DFT results

r2SCAN gives gold germanide (Au4Ge) in Cmmm, no. 65 a convex hull distance ΔE_hull of 93 meV per atom, an atomization energy per atom of 3.42 eV/atom, a DOS(EF) of 0.34 per eV per atom, an unenhanced Sommerfeld coefficient γ of 3.95 mJ/(mol K²), a calculated density of 15.4 g/cc and a formation energy E_f calculated with spin–orbit coupling (SOC) of 0.097 eV/atom. PBEsol+DMFT gives the Sr-Hf-Pd compound SrHfPd2 in P4/mmm, no. 123 a Sommerfeld constant of 5.112 mJ/(mol K²). r2SCAN gives niobium cobalt germanide (Nb4CoGe) in P4/mcc, no. 124 a convex hull distance ΔE_hull of 34 meV per atom, an atomization energy per atom of 5.99 eV/atom, a DOS(EF) of 0.81 per eV per atom, an unenhanced Sommerfeld coefficient γ of 11.52 mJ/(mol K²) and a calculated density of 8.53 g/cc. PET-OMAD-S (machine-learned potential) gives SnPbSi2O8 in Cmmm, no. 65 a softest optical mode frequency at q = 0 (negative if unstable) of 84.84 cm⁻¹, an orientation-averaged linear thermal expansion coefficient αL(300 K) of 5.014 10⁻⁶/K, a Grüneisen parameter at room temperature of 1.143, an isobaric heat capacity Cp at room temperature of 213.0 J/(mol K) and a third-law entropy at 298.15 K of 189.5 J/(mol K). r2SCAN predicts that copper silicide (Cu8Si) in I4/mmm, no. 139 has a convex hull distance ΔE_hull of 16 meV per atom, an atomization energy per atom of 4.01 eV/atom, a DOS(EF) of 0.28 per eV per atom, an unenhanced Sommerfeld coefficient γ of 6.03 mJ/(mol K²) and a calculated density of 8.60 g/cc. r²SCAN+rVV10 gives rubidium plutonium zirconium sulfide (Rb4Pu3ZrS8) in R-3m, no. 166 a convex hull distance ΔE_hull of 17 meV per atom, an atomization energy per atom of 4.71 eV/atom, a DOS(EF) of 0.54 per eV per atom, an unenhanced Sommerfeld coefficient γ of 20.3 mJ/(mol K²), a calculated density of 5.42 g/cc and a formation energy E_f calculated with spin–orbit coupling (SOC) of -1.876 eV/atom. r2SCAN gives magnesium iridium arsenide (Mg4Ir7As6) in Im-3m, no. 229 a convex hull distance ΔE_hull of 6 meV per atom, an atomization energy per atom of 4.85 eV/atom, a DOS(EF) of 0.35 per eV per atom, an unenhanced Sommerfeld coefficient γ of 13.9 mJ/(mol K²), a calculated density of 11.75 g/cc and a formation energy E_f calculated with spin–orbit coupling (SOC) of -0.481 eV/atom. PBEsol+DMFT gives the (110) surface of RuCoCuAl in F-43m (4.1 Å film) a Sommerfeld constant of 44.36 mJ/(mol K²). r2SCAN predicts that the Pd-Ag-Au compound PdAgAu2 in P4/mmm, no. 123 has a convex hull distance ΔE_hull of 15 meV per atom, an atomization energy per atom of 3.56 eV/atom, a DOS(EF) of 0.36 per eV per atom, an unenhanced Sommerfeld coefficient γ of 3.40 mJ/(mol K²), a calculated density of 15.09 g/cc and a formation energy E_f calculated with spin–orbit coupling (SOC) of -0.110 eV/atom. r2SCAN predicts that Nd4Cu2O7 in C2/m has a phonon entropy Sph(50 K) of 30 J/(mol K), a phonon entropy Sph(100 K) of 100 J/(mol K), a phonon entropy Sph(200 K) of 231 J/(mol K), a phonon entropy Sph(298 K) of 333 J/(mol K), a phonon entropy Sph(600 K) of 538 J/(mol K) and a phonon entropy Sph(1000 K) of 698 J/(mol K). PBEsol+DMFT predicts that the Ir-Pd-Cu compound Ir3Pd2Cu in P-3m1, no. 164 (P = 3 GPa) has a Sommerfeld constant of 17.886 mJ/(mol K²). r2SCAN gives the Sr-Zn-Ga compound Sr3Zn2Ga in P4/mmm, no. 123 a convex hull distance ΔE_hull of 60 meV per atom, an atomization energy per atom of 2.11 eV/atom, a DOS(EF) of 0.59 per eV per atom, an unenhanced Sommerfeld coefficient γ of 8.40 mJ/(mol K²) and a calculated density of 4.38 g/cc. r2SCAN gives LaPd2GeSb in P4/nmm a convex hull distance ΔE_hull of 0.0 meV per atom, an atomization energy per atom of 4.67 eV/atom, a DOS(EF) of 0.38 per eV per atom, an unenhanced Sommerfeld coefficient γ of 4.50 mJ/(mol K²), a calculated density of 8.60 g/cc and a formation energy E_f calculated with spin–orbit coupling (SOC) of -0.952 eV/atom. r2SCAN predicts that Sc3Te2S2 in C2/m, no. 12 has a phonon entropy Sph(50 K) of 21.0 J/(mol K), a phonon entropy Sph(100 K) of 72.1 J/(mol K), a phonon entropy Sph(200 K) of 161.7 J/(mol K), a phonon entropy Sph(298 K) of 224.7 J/(mol K), a phonon entropy Sph(600 K) of 342.3 J/(mol K) and a phonon entropy Sph(1000 K) of 430.5 J/(mol K). PET-OMAD-S (machine-learned potential) gives gallium aluminum antimonide (GaAl5Sb6) in Pmm2, no. 25 a softest optical mode frequency at q = 0 (negative if unstable) of 44.38 cm⁻¹, an orientation-averaged linear thermal expansion coefficient αL(300 K) of 3.106 10⁻⁶/K, a Grüneisen parameter at room temperature of 0.353, an isobaric heat capacity Cp at room temperature of 275.2 J/(mol K) and a third-law entropy at 298.15 K of 408.5 J/(mol K). r2SCAN gives gadolinium rhenium boride (Gd2ReB6) in Pbam, no. 55 a convex hull distance ΔE_hull of 0.0 meV per atom, an atomization energy per atom of 6.47 eV/atom, a DOS(EF) of 0.23 per eV per atom, an unenhanced Sommerfeld coefficient γ of 4.86 mJ/(mol K²), a calculated density of 9.45 g/cc and a formation energy E_f calculated with spin–orbit coupling (SOC) of -0.604 eV/atom. r2SCAN gives Ba2TaO4 in I4/mmm a phonon entropy Sph(50 K) of 17.5 J/(mol K), a phonon entropy Sph(100 K) of 58.1 J/(mol K), a phonon entropy Sph(200 K) of 130.2 J/(mol K), a phonon entropy Sph(298 K) of 186.2 J/(mol K), a phonon entropy Sph(600 K) of 297.5 J/(mol K) and a phonon entropy Sph(1000 K) of 384.3 J/(mol K). r2SCAN predicts that the Mg-Ir compound MgIr in Cmmm, no. 65 has a convex hull distance ΔE_hull of 92 meV per atom, an atomization energy per atom of 4.73 eV/atom, a DOS(EF) of 0.28 per eV per atom, an unenhanced Sommerfeld coefficient γ of 1.30 mJ/(mol K²), a calculated density of 11.92 g/cc and a formation energy E_f calculated with spin–orbit coupling (SOC) of -0.293 eV/atom. PBEsol+DMFT gives the (100) surface plane of calcium iron iridium phosphide (CaFeIrP2) in I-4m2, no. 119 (3.9 Å thick layer) (remark: doubtful: the cells may differ in a second way, such as a distortion that only some of them made, so their differences needn't come from the stated change) a Sommerfeld constant of 69.75 mJ/(mol K²). r²SCAN+rVV10 gives BaCu2SnSe4 in Ama2 a heat capacity at 50 K and constant volume of 87.2 J/(mol K), a heat capacity at 100 K and constant volume of 149.6 J/(mol K), a heat capacity at 200 K and constant volume of 184.0 J/(mol K), a heat capacity at 298 K and constant volume of 192.0 J/(mol K), a heat capacity at 600 K and constant volume of 197.6 J/(mol K) and a heat capacity at 1000 K and constant volume of 199.2 J/(mol K). r2SCAN gives the Fe-Pt compound FePt3 in Pmmn, no. 59 a convex hull distance ΔE_hull of 64 meV per atom, an atomization energy per atom of 5.66 eV/atom, a DOS(EF) of 0.65 per eV per atom, an unenhanced Sommerfeld coefficient γ of 6.12 mJ/(mol K²), a calculated density of 18.09 g/cc and a formation energy E_f calculated with spin–orbit coupling (SOC) of -0.218 eV/atom. Experimentally, FePt3 (Pm-3m) has a formation enthalpy of -82.6 kJ/mol. Experimentally, FePt3 (isoferroplatinum, Pm-3m) has a density of 18.42 g/cm³ (calculated from X-ray cell). r2SCAN predicts that KSi in I41/acd has a phonon entropy Sph(50 K) of 10.4 J/(mol K), a phonon entropy Sph(100 K) of 28.8 J/(mol K), a phonon entropy Sph(200 K) of 55.4 J/(mol K), a phonon entropy Sph(298 K) of 73.4 J/(mol K), a phonon entropy Sph(600 K) of 106.8 J/(mol K) and a phonon entropy Sph(1000 K) of 132.0 J/(mol K). PBEsol+DMFT gives Co2Cu5Al in Pmm2 a Sommerfeld constant of 52.920 mJ/(mol K²). r2SCAN gives cesium magnesium cobalt hydride (Cs3Mg2CoH9) in C2/m, no. 12 a convex hull distance ΔE_hull of 15 meV per atom, an atomization energy per atom of 2.37 eV/atom, a DOS(EF) of 0.05 per eV per atom, an unenhanced Sommerfeld coefficient γ of 1.6 mJ/(mol K²) and a calculated density of 3.61 g/cc.